Computed values

ferroelectric colemanite (CaB$_3$O$_4$(OH)$_3$·H$_2$O) by DFT (r2SCAN) → average electron effective mass 0.58 m0
tetragonal YNbO4 in I41/a, at 2 GPa by DFT (r2SCAN) → volumetric strain -1.385 %
Cd$_5$Se$_4$Te(10$\bar{1}$0) slab in P3m1, Cd$_5$Se$_5$ termination above Cd$_5$Te$_2$Se$_3$, from the bulk band edges by r2SCAN+rVV10 → conduction band minimum below the vacuum level 4.93 eV
Co$_3$Ga$_2$Ge in Cmmm by hybrid DFT (HSE06) → atomic volume 11.8 Å³/atom
Cl$_6$NaNp in C2/m by r2SCAN+rVV10 → average electron effective mass 8.30 m0
BiScO3 in Pnma by r2SCAN shifted to the HSE06 gap + spin-orbit coupling → refractive index n along [100] at λ = 589 nm 2.52, refractive index n$_b$ at 589 nm 2.55, refractive index n$_c$ at 589 nm 2.59
Hg$_4$MgS$_4$Se in R3m, (0001) plane strained biaxially by +0.8% by r2SCAN+D3(BJ) → computed energy gap 0.21 eV
NaGeSbO5 in C2/c by DFT (r2SCAN) → ΔE$_f$ -1.82 eV atom⁻¹
BaMnTe$_3$Zn in Cmcm by r2SCAN+rVV10 → vibrational Helmholtz free energy at 50 K 17 meV atom⁻¹, vibrational Helmholtz free energy at 100 K 9 meV atom⁻¹, vibrational Helmholtz free energy at 200 K -22 meV atom⁻¹, vibrational Helmholtz free energy at 298 K -64 meV atom⁻¹, vibrational Helmholtz free energy at 600 K -240 meV atom⁻¹, vibrational Helmholtz free energy at 1000 K -532 meV atom⁻¹
Cr$_2$S$_3$Se in P3m1, for T = 600 K by r2SCAN+rVV10 → median speed of the phonons responsible for heat conduction along the hardest heat-flow direction 1.7 km s⁻¹, median lifetime of heat-carrying phonons along the direction of lowest thermal conductivity 30 ps
MgNiO$_4$Pt in Imma by r2SCAN+U → magnetization M 0.00 μB per atom
AgAu$_2$NbTe$_4$ in P$\bar{4}$2m, temperature: 900, bands: hse06, carriers: electrons, doping: 19 by AMSET without the carriers' screening of phonons (r2SCAN's bands fitted to HSE06's, with spin-orbit coupling) → μ$_n$ at 900 K from AMSET 5 cm² V⁻¹ s⁻¹, second-best-axis μ$_n$ at 900 K computed with AMSET 4 cm² V⁻¹ s⁻¹, relative contribution of polar optical phonons to electron scattering in the pure crystal at 900 K 78 %, polar optical phonon scattering rate of electrons in the pure crystal at 900 K 101.0 per ps, electron mobility at n = 10¹⁹ cm⁻³ and 900 K (AMSET) 4 cm² V⁻¹ s⁻¹, electrical conductivity at an electron concentration of 10¹⁹ cm⁻³ and 900 K (AMSET) 6 S/cm
C$_{18}$H$_{16}$S$_2$ in P$\bar{1}$ by r2SCAN+rVV10 → atomic volume 9.2 Å³/atom; vs lab value: volume = 9.55 Å³/atom (100 K, diffraction)
CoCuGa$_2$Ge in P3m1 by DFT (r2SCAN) → magnetization M 0.00 μB per atom
Ag$_7$Pb in Fm$\bar{3}$m by GFN1-xTB (tight binding) → Hill-averaged shear modulus G$_H$ 22.27 GPa, Young's modulus E in the Hill approximation 62.52 GPa, C11 126.5 GPa, C12 98.98 GPa, C44 30.73 GPa, Voigt-Reuss-Hill Poisson ratio ν$_{VRH}$ 0.404
AuCuIn$_2$Sn$_4$ in P3m1 by DFT (r2SCAN) → atomic volume 24.7 Å³/atom
cesium trichlorocuprate(II) in P6$_1$22 by r2SCAN+U+rVV10 → Weiss temperature θ$_W$ 13 K; vs lab value: Curie-Weiss temperature = 3 K (single crystal)
La$_2$P$_4$Pd$_3$Zn in P$\bar{4}$m2 by DFT (r2SCAN) → ρλ along the worst axis 34.9 ×10⁻¹⁶ Ω m²
rubidium tellurite in P321 by PET-OMAD-S (machine-learned potential) → lowest ω$_{opt}$(Γ) (< 0 if imaginary) 53.45 cm-1
Ba2SrCr2O8 in P1 by r2SCAN+U → volume magnetization μ$_{0M}$ 0.12 T
NaSn$_5$ in P$\bar{4}$2$_1$m by DFT (r2SCAN) → optical reflectivity R at 450 nm 57 %, optical reflectivity R at 550 nm 54 %, optical reflectivity R at 633 nm 53 %, optical reflectivity R at 650 nm 53 %
elpasolite BiCs$_2$F$_6$Na, mobile electrons by r2SCAN + spin-orbit coupling → maximum power factor per unit relaxation time (PF/τ) at 300 K 5.3 ×10¹⁰ W/(m K² s), maximum power factor per unit relaxation time (PF/τ) at 600 K 11 ×10¹⁰ W/(m K² s), maximum power factor per unit relaxation time (PF/τ) at 900 K 13 ×10¹⁰ W/(m K² s)
Ag$_2$CdS$_4$Si in Pmn2$_1$, P$_{\mathrm{Si}}$, defect formation energy minimized over growth conditions by r2SCAN with HSE06 band edges (remark: further charges may be stable) → formation energy (E$_F$ = E$_g$/2) 0.67 eV
AuCrSe$_4$ in P2/m by HSE03 → computed energy gap 0.45 eV
Ti2Ni2Rh2GaAl in P-4m2 by DFT (r2SCAN) → free-carrier plasma frequency 1.89 eV, v$_F$,rms 2.54 ×10⁵ m/s, bulk resistivity × electron mean free path 37.8 ×10⁻¹⁶ Ω m², lowest Drude plasma frequency 1.68 eV, maximum plasma frequency 2.25 eV, resistivity–mean free path product along the best axis 28.3 ×10⁻¹⁶ Ω m²
BaCa$_2$O$_6$Se in R$\bar{3}$, (0001) plane strained biaxially by +2% by DFT (r2SCAN) → lowest ω$_{opt}$(Γ) (< 0 if imaginary) 88.56 cm-1, mean electronic dielectric constant ε$_∞$ 3.553, mean long-wavelength refractive index 1.885, extraordinary minus ordinary refractive index -0.016
Au$_4$CuGa$_3$La$_2$ in P$\bar{4}$m2 by DFT (r2SCAN) → nearest-neighbour Au–Ga distance 2.51 Å, nearest-neighbour Cu–Au distance 2.57 Å, nearest-neighbour La–Cu distance 3.34 Å
S$_2$Se$_3$Y$_6$ in C2/m by DFT (r2SCAN) → interband part of Im ε(ω) at a photon energy of 3 eV 4.1, interband part of Im ε(ω) at a photon energy of 5 eV 3.7
C$_3$Ge$_8$Sn$_3$ in Cm, neutral Ge$_{\mathrm{i}}$, relative to the pure elements, supercell of 42 atoms by DFT (LDA) (remark: doubtful: it includes the strain energy of another functional's geometry) → ΔE$_f$ 1.25 eV
Mg3Ga2S6 in R3, (10-11) surface, ending in half a plane of Ga over S, from the bulk band edges by hybrid DFT (HSE06) → E$_{vac}$ − E$_{VBM}$ 7.25 eV
AlGa in C2/m by DFT (r2SCAN) → interband part of Im ε(ω) at a photon energy of 3 eV 4.4, interband part of Im ε(ω) at a photon energy of 5 eV 0.93
Br$_6$CoKSc in C2 by r2SCAN+U+rVV10 → conduction-band density-of-states effective mass 16 m0, N$_c$ at 300 K 1.7e+21 cm⁻³, ΔE to next CB (same spin) 0.37 eV, m$_h$* 7.6 m0, hole DOS effective mass 8.4 m0, N$_v$ at 300 K 6.1e+20 cm⁻³